Computed values

Task: estimate the MACE-MPA-0 (machine-learned potential) result for Pd3Cu3Sn2 (space group P-6m2).
Answer: volume 16 Å³ per atom

Task: estimate the r²SCAN result for LiTcO4 (space group Fd-3m).
Answer: volume 13 Å³ per atom

Q: What does GGA-PBE give for sulvanite Cu3TaTe4?
A: The volume is 27 Å³ per atom.

Q: What does GGA-PBEsol give for β-SiC (-2.4% biaxial strain in the (001) plane)?
A: The volume is 10 Å³ per atom.
Experimentally, unstrained SiC (F-43m) has a volume of 10.35 Å³/atom (diffraction).

Q: What does r²SCAN+rVV10 give for Li3CuNb4O8 (space group P6_3/mmc)?
A: The volume is 10 Å³ per atom.

Task: estimate the r²SCAN+U result for CoAl(BO3)2 (space group R-3).
Answer: volume 8 Å³ per atom

Task: estimate the r²SCAN result for LaPt5 (space group P6/mmm).
Answer: volume 19 Å³ per atom
Measurements on it find a volume of 18.42 Å³/atom (diffraction).

Task: estimate the r²SCAN result for KSb(PO4)2 (space group R-3).
Answer: volume 14 Å³ per atom

Q: What does r²SCAN give for CeTaN3 (space group R3c)?
A: The volume is 13 Å³ per atom.

Task: estimate the r²SCAN result for Li2ReO3 (space group C2/m).
Answer: volume 9 Å³ per atom
In the lab, Li2ReO3 (R3c) shows a volume of 8.79 Å³/atom (diffraction).

Q: What does r²SCAN give for Si2O3F2 (space group Fdd2)?
A: The volume is 15 Å³ per atom.

Q: What does r²SCAN give for SrNiGe2 (space group Cmcm)?
A: The volume is 20 Å³ per atom.

Task: estimate the GGA-PBEsol result for HgBa2CuO4 (space group P4/mmm) (-3% biaxial strain in the (001) plane).
Answer: volume 17 Å³ per atom

Q: What does r²SCAN+rVV10 give for AgCuBr2 (space group P4/nmm)?
A: The volume is 24 Å³ per atom.

Q: What does r²SCAN+U give for CuTiCl6 (space group P2_1)?
A: The volume is 30 Å³ per atom.

Q: What does r²SCAN+U give for Ba2SrF6 (space group Fm-3m)?
A: The volume is 18 Å³ per atom.

Q: What does r²SCAN give for Ca2Au2BiSb (space group P3m1)?
A: The volume is 25 Å³ per atom.

Task: estimate the MEAM (force field) result for Si7C (space group P-43m).
Answer: volume 18 Å³ per atom

Task: estimate the r²SCAN result for FeIr3 (space group Pm-3m).
Answer: volume 14 Å³ per atom

Task: estimate the r²SCAN result for LiBO2 (space group Pca21).
Answer: volume 9 Å³ per atom
In the lab, LiBO2 (P21/c) shows a volume of 9.26 Å³/atom (diffraction).

Task: estimate the r²SCAN result for Ta3MoC4 (space group P3m1).
Answer: volume 11 Å³ per atom

Task: estimate the r²SCAN result for SrMnCuGe2 (space group P4_2/mmc).
Answer: volume 19 Å³ per atom

Task: estimate the PET-OMAD-S (machine-learned potential) result for B2 YMg.
Answer: volume 27 Å³ per atom
When it is measured, the volume is 27.65 Å³/atom (diffraction).

Task: estimate the r²SCAN+rVV10 result for huebnerite MnWO4.
Answer: volume 11 Å³ per atom
In experiments on it, the volume is 11.53 Å³/atom (diffraction).

Q: What does GGA-PBE give for ScZr2Si3 (space group Cmcm)?
A: The volume is 18 Å³ per atom.

Task: estimate the GGA-PBEsol result for SrPd2As2 (space group I4/mmm).
Answer: volume 19 Å³ per atom

Task: estimate the GGA-PBEsol result for rock-salt LaTe.
Answer: volume 33 Å³ per atom
Measurements on it find a volume of 33.32 Å³/atom (diffraction).

Q: What does LDA give for rock-salt SrTe (at 2 GPa)?
A: The volume is 33 Å³ per atom.

Q: What does r²SCAN+rVV10 give for Na3VTe4 (space group I-43m)?
A: The volume is 30 Å³ per atom.

Task: estimate the PBEsol+SOC result for Ag (+1.5% biaxial strain in the (001) plane) (remark: doubtful: the k-mesh, or the interpolation on it, may be too coarse).
Answer: volume 17 Å³ per atom
As measured, unstrained Ag (Fm-3m) has a volume of 17.06 Å³/atom (diffraction).

Task: estimate the r²SCAN result for RhVO4 (space group Cmm2).
Answer: volume 10 Å³ per atom

Q: What does r²SCAN+rVV10 give for CaSnTe2 (space group P4/nmm)?
A: The volume is 32 Å³ per atom.